- B2CPt2Sr (I4/mmm): PBEsol phonon-limited resistivity at 300 K 14.2 μΩ cm
- CaNiPN (P4/nmm): r2SCAN phonon-limited resistivity at 300 K 29.8 μΩ cm
- Ni3RuY4 (P4/mmm): PBEsol phonon-limited resistivity at 300 K 11.3 μΩ cm
- AgGeTi6 (P-6m2): PBEsol (remark: doubtful) phonon-limited resistivity at 300 K 106.5 μΩ cm
- CaInLi2 (Fm-3m), lattice fixed to that of CaAu2In: r2SCAN phonon-limited resistivity at 300 K 30.6 μΩ cm
- Y2BiSb (R-3m): r2SCAN phonon-limited resistivity at 300 K 26.0 μΩ cm
- La3NZn (P4/mmm): r2SCAN phonon-limited resistivity at 300 K 70.2 μΩ cm
- MgZrBi (P4/nmm): r2SCAN phonon-limited resistivity at 300 K 18.0 μΩ cm
- vasilite (Pd16S7): r2SCAN phonon-limited resistivity at 300 K 190.0 μΩ cm
- PdSi2YZn (I-4m2): PBEsol phonon-limited resistivity at 300 K 12.0 μΩ cm
- α-AlC2Ti3: PBEsol phonon-limited resistivity at 300 K 16.2 μΩ cm; vs measured: resistivity = 39 μΩ cm (295 K)
- Zr2NbTaN4 (Pmm2): PBEsol phonon-limited resistivity at 300 K 27.6 μΩ cm
- LaNiAl (P-62m): PBEsol phonon-limited resistivity at 300 K 69.7 μΩ cm
- Sc4SiGeS2 (I-4m2): PBEsol phonon-limited resistivity at 300 K 23.3 μΩ cm
- CaIn5O8 (F-43m): r2SCAN phonon-limited resistivity at 300 K 160.0 μΩ cm
- C4Ru2VW (Pmm2): r2SCAN phonon-limited resistivity at 300 K 16.1 μΩ cm
- ScCuZnAl (F-43m): PBEsol phonon-limited resistivity at 300 K 10.2 μΩ cm
- Au3Cu2La (P6/mmm): PBEsol phonon-limited resistivity at 300 K 24.0 μΩ cm
- BaP2Pd2 (P4/mmm), lattice fixed to that of CaPd2P2: PBEsol phonon-limited resistivity at 300 K 33.4 μΩ cm
- SrPd7 (Fm-3m): PBEsol phonon-limited resistivity at 300 K 19.7 μΩ cm
- InNSc2 (P6_3/mmc): r2SCAN phonon-limited resistivity at 300 K 22.0 μΩ cm
- Ga12PtY4 (Im-3m): r2SCAN phonon-limited resistivity at 300 K 29.0 μΩ cm
- Al3AsN2 (I-4m2): PBEsol (remark: doubtful) phonon-limited resistivity at 300 K 131.6 μΩ cm
- Ca2MnAlO5 (Ima2): PBEsol phonon-limited resistivity at 300 K 320.0 μΩ cm